DFT results

With mBEEF, we obtain for BCuHg2S4 [I-4] an average volume per atom of 19.3 Å^3/atom. Calculations on W5Si3-type Cr5Si3 with r2SCAN-L yield an average volume per atom of 11.8 Å^3/atom. In experiments on it, the volume is 12.18 Å³/atom (diffraction).